DFT results

compound & symmetry & case & theory & remark & result & experimental value \\
\hline
Fe$_{2}$AlB$_{2}$ MAB phase & - & shear strain of +5.4% between the [100] and [001] directions & PBEsol+SOC & - & electronic density of states near the Fermi level (within about 0.2 eV) 0.515 states/eV per atom; largest local spin magnetic moment μ$_{spin}$ 1.202 μB; largest orbital moment magnitude on any atom 0.005 μB & unstrained Fe2AlB2 (orthorhombic Fe2AlB2 type, Cmmm): ordered moment 1.4 μB (for Fe, neutron powder diffraction) \\
Rb3Zn2F8 & R-3m & - & DFT (r2SCAN) & - & m(Zn) 0.12 μB & - \\
YPt$_{2}$Zn$_{5}$ & Immm, #71 & - & DFT (r2SCAN) & - & atomic volume 17 A^3/atom & - \\
LaCuZnIn & F$\bar{4}$3m, #216 & - & DFT (r2SCAN) & - & density of states at the Fermi level 0.37 per eV per atom & - \\
tetragonal Co$_{2}$B(101) grown on cubic Ca$_{3}$SnO(110) & - & - & r²SCAN+rVV10 & - & shortest interatomic distance across the interface 2.51 Å; potential step due to the interface dipole 2.20 eV & - \\
Cr(110)/Al-terminated Ti$_{3}$AlC$_{2}$(0001) stack & - & - & r²SCAN+rVV10 & - & W$_{sep}$ 3.47 J/m2; metal–substrate work of adhesion W$_{a}$ (not exceeding 2σ_metal) 3.47 J/m2; interfacial separation 2.15 Å & - \\
Rb$_{2}$NbSeBr$_{5}$ & I4mm, #107 & - & DD-RSH-CAM & - & calculated VBM–CBM gap 3.3 eV & - \\
La$_{3}$ZrAs$_{4}$ & Cmmm, #65 & - & r²SCAN+rVV10 & - & interband contribution to ε$_{2}$ at 3 eV 10; interband contribution to ε$_{2}$ at 5 eV 8.8 & - \\
CaNiAs & P-6m2 & - & DFT (r2SCAN) & - & Ca 3d projected DOS at the Fermi level (states/eV per Ca atom) 0.22; Ni 3d projected DOS at the Fermi level (states/eV per Ni atom) 0.84; As 4s projected DOS at the Fermi level (states/eV per As atom) 0.018; As 4p projected DOS at the Fermi level (states/eV per As atom) 0.50 & - \\
Ta$_{2}$Fe & I4/mmm, #139 & - & DFT (r2SCAN) & - & bulk modulus B 207 GPa & - \\
Sr$_{2}$Ni$_{16}$Ga & R3m, #160 & - & DFT (r2SCAN) & - & EFG V$_{zz}$ (Ga) 0.35 ×10²¹ V/m²; (V$_{xx}$ − V$_{yy}$)/V$_{zz}$ at the Ga site 0.00; absolute value of eQV_zz/h at the gallium nucleus 1.46 MHz; Ga NQR frequency ν$_{NQR}$ (highest line) 0.732 MHz & - \\
Lu$_{2}$OSeF$_{2}$ & R$\bar{3}$m, #166 & (11$\bar{2}$0) biaxial strain, ε = -2% & DFT (PBEsol) & - & min. optical phonon freq. at Γ (imag. as negative) 55.23 cm-1; mean high-frequency relative permittivity 5.120; n$_{∞}$ (orientational average) 2.263 & - \\
CuP2Se & Pbca & P vacancy, site 8c at 0.2 0.52 1.0, in the growth that favours it most & r²SCAN+rVV10 with HSE06 band edges & further charges may be stable & formation energy in the -1 charge state with the Fermi level at the valence band maximum 2.42 eV; formation energy in the -2 charge state with the Fermi level at the valence band maximum 3.61 eV; formation energy in the -3 charge state with the Fermi level at the valence band maximum 5.09 eV & - \\
copper(II) tetrachloroaluminate & P2$_{1}$/c, #14 & - & r²SCAN+rVV10 & - & Pugh's ratio B/G 1.84; compressional wave velocity 2.87 km/s; v$_{t}$ 1.61 km/s; Debye velocity 1.79 km/s; Θ$_{D}$ 182 K; lower limit of lattice thermal conductivity 0.39 W m-1 K-1 & - \\
zinc selenide & - & shear strain of +1.8% between the [110] and [001] directions & DFT (PBEsol) & - & calculated VBM–CBM gap 1.2 eV & unstrained ZnSe (F-43m): band gap 2.7 eV (bulk) \\
BaLa2PtO5 & P4/mbm & La on Pt's site & r²SCAN with HSE06 band edges & further charges may be stable & ZPL (h⁺ capture at q = 0) 2.78 eV; lattice relaxation energy for hole capture by the 0 charge state 1.06 eV; mean energy of the phonons coupled to hole capture by a centre of charge 0 65 meV; Huang–Rhys factor (lower bound) for hole capture in the 0 charge state 16.4; classical barrier for nonradiative hole capture in charge state 0 0.69 eV; PL peak position for radiative hole capture by the 0 charge state 1.72 eV & - \\
Ti3PbO & Pm-3m & - & hybrid DFT (HSE06) & - & c$_{44}$ 85.18 GPa; largest local spin magnetic moment μ$_{spin}$ 1.074 μB; Poisson's ratio (Hill) 0.139; longitudinal wave speed c$_{L}$ in a polycrystal 5.205 km/s; aggregate shear-wave velocity V$_{S}$ 3.369 km/s; elastic-constant Debye temperature T$_{D}$ 441.3 K & - \\
rhombohedral Zr$_{3}$O(0001) grown on rhombohedral Sb$_{2}$Te$_{3}$(0001) & - & - & r²SCAN+rVV10 & this method failed a lab check: work of separation & W$_{sep}$ 2.22 J/m2 & - \\
RbTlS$_{3}$ & P2$_{1}$, #4 & - & r²SCAN+rVV10 & - & atomic volume 30 A^3/atom & - \\
Na$_{2}$LiGaAs$_{2}$ & Cmce, #64 & for T = 300 K & DFT (r2SCAN) & - & lattice heat conductivity 2.4 W m-1 K-1; k$_{L}$ (no isotope scattering) 2.4 W m-1 K-1; lattice thermal conductivity κ$_{L}$ for 100 nm grains 1.9 W m-1 K-1; lattice thermal diffusivity 1.3 mm²/s; C$_{V}$ per unit volume 1.88 MJ/(m³ K); anharmonic phonon line width in % of frequency (heat-capacity-weighted average) 1.7 & - \\
VW$_{2}$Mo & Immm, #71 & - & DFT (r2SCAN) & - & EFG V$_{zz}$ (Mo) -2.50 ×10²¹ V/m²; (V$_{xx}$ − V$_{yy}$)/V$_{zz}$ at the Mo site 0.66; absolute value of eQV_zz/h at the molybdenum nucleus 1.33 MHz; Mo NQR frequency ν$_{NQR}$ (highest line) 0.372 MHz & - \\
Hg$_{2}$GeSiAs$_{4}$ & I$\bar{4}$, #82 & for T = 600 K & r²SCAN+rVV10 & - & lattice thermal conductivity κ$_{L}$ of an individual 100 nm crystallite along the a axis 0.45 W m-1 K-1; grain-interior phonon thermal conductivity parallel to b at 100 nm grain size 0.45 W m-1 K-1; single-grain lattice thermal conductivity κ$_{l}$ (c axis, 100 nm grain) 0.40 W m-1 K-1 & - \\
LiSr(CN$_{2}$)(OCN) & Cmcm, #63 & - & DFT (r2SCAN) & - & atomic volume 15 A^3/atom & - \\
Zr3Pd2In & P4/mmm & - & DFT (r2SCAN) & - & absolute value of eQV_zz/h at the indium nucleus 265 MHz; In NQR frequency ν$_{NQR}$ (highest line) 44.1 MHz & - \\